Computed values

Calculations on the Li-Sc-Ru compound LiSc4Ru2 in R-3m, rhombohedral with PBEsol+DMFT yield a largest lasting moment of a d shell in the paramagnet of 0.055 μB, a largest instantaneous moment of a d shell of 1.411 μB and a mass enhancement of the quasiparticles of 1.014. Calculations on the Pu-Ni-Au compound PuNi4Au in F-43m, cubic with DFT-r2SCAN yield a calculated band gap with spin-orbit coupling of 0.00 eV. With DD-RSH-CAM, we obtain for the Li_Mg defect in MgGeTe2 in R-3m, rhombohedral a transition level above valence band (0/-1) of 0.00 eV and a transition level below conduction band (0/-1) of 0.51 eV. Calculations on the sodium vanadium oxide NaV3O6 in P-1, triclinic with r²SCAN+U yield a net moment of 0.4 μB per atom. Calculations on Sc5CSe4 in I4/mmm, tetragonal with DFT-r2SCAN yield a mean Bader basin volume (Sc) of 11.2 Å³, a mean Bader basin volume (C) of 21.3 Å³ and a mean Bader basin volume (Se) of 28.5 Å³. Calculations on the Nb_Al defect in glassy Zr18.18Al18.18O63.64 (average over sites) with DFT-r2SCAN (remark: the same calculation in HSE06 failed its lab check; a learned potential made the glass) yield a transition level above valence band (+2/+1) of 2.61 eV, a transition level above valence band (+1/0) of 3.30 eV, a transition level above valence band (0/-1) of 3.62 eV and a transition level above valence band (+1/-1) of 3.46 eV. With r²SCAN+rVV10, we obtain for Al2Po3 in Imm2 a mean electron mass of 0.10 electron masses. With DFT-r2SCAN, we obtain for Ba2MnTeO6 in Fm-3m, cubic (remark: not the ground state) a lowest optical phonon at the zone centre (negative if imaginary) of 116.1 cm⁻¹. Calculations on Y2AsSe in R-3m, rhombohedral with DFT-r2SCAN yield an interband ε2 (3 eV) of 6.0 and an interband ε2 (5 eV) of 8.1. With HSE06 with spin–orbit coupling, we obtain for an InAs/Al0.625Ga0.375Sb heterostructure, coherently strained to (001)-oriented InAs an electron barrier from the first layer into the second of 1.370 eV, a hole barrier from the first layer into the second of -0.388 eV, a calculated first layer's gap of 0.300 eV and a calculated second layer's gap of 1.282 eV. With DFT-r2SCAN, we obtain for the Ti-Fe-Pt compound TiFePt6 in P4/mmm, tetragonal an energy of formation of -0.6 eV per atom. With DFT-r2SCAN, we obtain for La2ScZrPt2 in Ibam a mean Bader charge (La) of 1.16 e, a mean Bader charge (Sc) of 1.52 e, a mean Bader charge (Zr) of 1.45 e and a mean Bader charge (Pt) of -2.65 e. With r²SCAN with HSE06 band edges, we obtain for interstitial O in FrSc(SeO4)2 in P-3 (in equilibrium with the phases into which the crystal would decompose) a formation energy with Fermi level in mid gap of 1.70 eV. Calculations on LaPd2GeP in I4mm with DFT-r2SCAN yield a permittivity at 633 nm (ε1) of 3.8 and a permittivity at 633 nm (ε2) of 15. With r²SCAN-L, we obtain for the V_Mo^{0} defect (next to 6 Al and 8 Mo) in Mo-Al compound Mo4Al3 in I4/mmm, tetragonal (35-atom supercell) a density of states within about 0.4 eV of the Fermi level of 0.595 states/eV per atom. Measurements on KTaO3 (Pm-3m) find a volume of 12.69 Å³/atom (298 K, diffraction). With DFT-HSE06, we obtain for KTaO3 in Pm-3m a volume of 13 Å³ per atom. With DFT-r2SCAN, we obtain for Hf2GeAs in R-3m a reflectance (450 nm) of 47 %, a reflectance (550 nm) of 45 %, a reflectance (633 nm) of 39 % and a reflectance (650 nm) of 38 %. Calculations on a HfS2/BiClTe van der Waals heterostructure with r²SCAN+rVV10 yield a binding energy of 12.40 meV/Å², a spacing of 3.506 Å and an interface dipole of 0.076 eV. With DFT-r2SCAN, we obtain for the Zr-Ti-Re compound Zr6Ti2Re in R-3, rhombohedral a volume of 21 Å³ per atom. With r²SCAN+rVV10, we obtain for the calcium actinium indium nitride CaAc2InN in P4/mmm, tetragonal a mean Bader charge (Ca) of 1.30 e, a mean Bader charge (Ac) of 1.45 e, a mean Bader charge (In) of -2.21 e and a mean Bader charge (N) of -2.00 e. Calculations on a (10-11)-oriented surface of bismuth telluride Bi8Te3 in R-3m, rhombohedral (terminated by Te over Bi, Bi and Bi) with r²SCAN+rVV10 yield an outer atoms move out from slab middle (Te) of -0.20 Å. Calculations on the Mn-Fe-Sn compound MnFeSn2 in Fm-3m, cubic with DFT-PBEsol yield a net moment of 1.1 μB per atom. With r²SCAN+rVV10, we obtain for the Pd-Hg compound Pd3Hg4 in P4/mmm, tetragonal a shear modulus of 20 GPa and a Young's modulus of 56.6 GPa. Calculations on Co4GaGe3 in R3 with PBEsol+DMFT at 600 K with a fixed double counting yield a magnetic ions' share of the states at the poorer edge of the gap by DMFT, taken as 0 if there is no gap or a wide band sets it of 0.00 %.